First-principles data

## ScCmSe3 in Cmcm
r²SCAN results
formation energy: -2.02 eV/atom

## Co5Pt in Cmmm
r²SCAN results
interband ε2 (0.5 eV): 91
interband ε2 (0.75 eV): 74
interband ε2 (1 eV): 43
interband ε2 (1.25 eV): 32
interband ε2 (1.5 eV): 26
interband ε2 (2 eV): 22

## SrSnO3 in P2_1/c
r²SCAN results
electron density of states mass: 0.35 m_e
effective density of conduction states at 300 K: 5.2e+18 per cm³
distance to the next conduction band: 2.37 eV
hole mass: 4.1 m_e
hole density of states mass: 6.2 m_e
effective density of valence states at 300 K: 3.9e+20 per cm³

## Cs2AgCoCl6 in P-3m1
HSE06 results
calculated smallest direct gap: 2.440 eV

## MgIrIn5(112) slab in P4/mmm
r²SCAN results
surface energy: 0.54 J/m2

## FeIr5 in Amm2
r²SCAN results
field gradient Vzz (Fe): 0.68 ×10²¹ V/m²
field gradient's asymmetry (Fe): 0.77

## La2ZrS5(001) slab in Pnma, 3 S termination above S, Zr, La2S, La2S, Zr, S, 3 S and 2 S, from the bulk band edges
HSE06 results
surface ionization energy: 6.27 eV

## AuCrS4 in P2/m
r²SCAN results
calculated least direct gap: 0.76 eV
calculated band gap with spin-orbit coupling: 0.25 eV

## Mg30CoCrO32 in P4/mmm
r2SCAN+U results
mean Bader basin volume (Mg): 4.5 Å³
mean Bader basin volume (Co): 10.8 Å³
mean Bader basin volume (Cr): 7.6 Å³
mean Bader basin volume (O): 13.9 Å³

## CrTe3 in P2_1/c
r2SCAN+rVV10 results
exfoliation energy: 19.9 meV/Å²
exfoliation energy: 83 meV/atom
layer ionisation energy: 5.46 eV

## C10H8ClCuN2S in P-1
r2SCAN+rVV10 results
electrons per atom (filled shells, C 2p): 2.5
band centre from the valence band top (filled shells, C 2p): -6.29 eV
electrons per atom (filled shells, S 3p): 4.4
band centre from the valence band top (filled shells, S 3p): -3.15 eV
electrons per atom (filled shells, Cl 3p): 5.7
band centre from the valence band top (filled shells, Cl 3p): -3.26 eV

## Y5Pb3 in P63/mcm
vdW-DF2 results
formation energy: -0.48 eV/atom
experiment: formation enthalpy = -519 kJ/mol (by direct synthesis calorimetry)

## La3Al2I2 in C2/m
r2SCAN+rVV10 results
energy above hull: 16 meV/atom
cohesive energy: 4.32 eV/atom
density: 5.29 g/cm³
formation energy with spin-orbit coupling: -1.014 eV/atom

## C6H14N2Te10 in P-1
r2SCAN+D3(BJ) results
density: 4.078 g/cm³
mean distance to the nearest neighbour: 1.512 Å
lattice constant a: 5.958 Å
lattice constant b: 9.212 Å
lattice constant c: 11.40 Å
mean distance from the Te site to its first shell of neighbours: 1.844 Å

## VMnFeRu in F-43m
r²SCAN results
states at the Fermi level per eV per atom of its element (V 3d): 0.83
states at the Fermi level per eV per atom of its element (Mn 3d): 0.66
states at the Fermi level per eV per atom of its element (Fe 3d): 1.06
states at the Fermi level per eV per atom of its element (Ru 4d): 0.73

## YHf3Pd12 in P4/mmm
r²SCAN results
plasma frequency: 3.07 eV
rms Fermi velocity: 8.10 ×10⁵ m/s
resistivity times mean free path: 44.2 ×10⁻¹⁶ Ω m²
lowest plasma frequency: 2.65 eV
highest plasma frequency: 3.25 eV
resistivity times mean free path along best axis: 38.7 ×10⁻¹⁶ Ω m²

## cubic Sc2O3, magnesium on the scandium site next to a scandium-site vacancy
HSE06 results
remark: Mg_Sc–v_Sc(-4) may not be converged
binding energy (positive if they attract) (Fermi level at mid-gap): -0.84 eV
binding energy (positive if they attract) (Fermi level at the conduction band's bottom): -0.84 eV

## ZrZn2Sb in I-4m2
PET-MAD-S 1.6 (machine-learned potential) results
lowest optical phonon at the zone centre (negative if imaginary): 58.33 cm⁻¹

## Ta2WMoC4(11-20) slab in P3m1, t_film = 7.4 Å
HSE06 results
work function: 4.24 eV

## KMnPO4 in P-1
HSE06 results
electronic permittivity: 2.46
refractive index: 1.57
birefringence: 0.025
reflectance below the gap: 0.049
electronic polarisability: 8.21 Å³ per formula unit

## Pb3ZrTi2O9 in Pmm2, p-type carriers
r2SCAN + SOC results
Seebeck coefficient at 900 K (doping 1e+18 per cm³): 640 μV/K
Seebeck coefficient at 900 K (doping 1e+19 per cm³): 442 μV/K
Seebeck coefficient at 900 K (doping 1e+20 per cm³): 249 μV/K
Seebeck coefficient at 900 K (doping 1e+21 per cm³): 88 μV/K

## Ca3Ti2O7 in Cmc2_1, p-type carriers
r2SCAN + SOC results
remark: The holes are so heavy that they may hop rather than move in bands, which the calculation assumes
highest power factor over relaxation time (300 K): 14 ×10¹⁰ W/(m K² s)
highest power factor over relaxation time (600 K): 17 ×10¹⁰ W/(m K² s)

## AgIn3As2S2 in P-4m2, T/K = 600
r2SCAN+rVV10 results
lattice thermal conductivity (a): 0.95 W/(m K)
lattice thermal conductivity (b): 0.95 W/(m K)
lattice thermal conductivity (c): 0.33 W/(m K)

## Ba2BSe4 in P2_1/m
r2SCAN+rVV10 results
shear modulus: 18.2 GPa
Young's modulus: 45.6 GPa
Poisson ratio: 0.25
density: 5.20 g/cm³
hydrostatic bulk modulus: 26.6 GPa
universal anisotropy index: 1.3

## CaF2, Ni migration by the interstitial mechanism, fluorite-type, charge 0
r²SCAN results
remark: this method missed its lab check
migration barrier (in all three dimensions): 0.64 eV

## Cs2KMoBr6 in Fm-3m
r2SCAN+U+rVV10 results
field gradient Vzz (Cs): 0.00 ×10²¹ V/m²
field gradient Vzz (K): 0.00 ×10²¹ V/m²
field gradient Vzz (Mo): 0.00 ×10²¹ V/m²
field gradient Vzz (Br): 21.9 ×10²¹ V/m²
field gradient's asymmetry (Br): 0.00
quadrupole coupling size (Br): 163 MHz

## Bi6MgO8(SO4)2 in C2, tin on the bismuth site, crystallographic site 4c, frac. coords. [0.15, 0.51, 0.65]
HSE06 results
transition level above valence band (+1/0): 1.44 eV
transition level below conduction band (+1/0): 2.86 eV
transition level above valence band (0/-1): 2.01 eV
transition level below conduction band (0/-1): 2.29 eV

## TiTaWMo in Cmm2
PET-OMat-S (machine-learned potential) results
formation energy: -0.05 eV/atom

## TlPrP2S7 in P2_1/c
r2SCAN+rVV10 results
mean Bader basin volume (Tl): 31.0 Å³
mean Bader basin volume (Pr): 19.5 Å³
mean Bader basin volume (P): 10.0 Å³
mean Bader basin volume (S): 28.3 Å³

## SrLu2O4 in Cmcm, at 300 K
r²SCAN results
cubic forces at classical thermal displacements percent of harmonic: 15
four phonon percent of heat carrying phonons scattering: 8
tunnelling percent of conductivity: 4

## TiZrSnS6 in Cm, (001)-plane biaxial strain: +1.6%, cell clamped out of plane
rVV10 results
energy relative to the unstrained cell: 3.518 meV/atom
mean in-plane stress, positive in tension: 1.498 GPa

## La8Ge3AsTe4 in R-3m
r2SCAN+rVV10 results
states at the Fermi level: 0.20 per eV per atom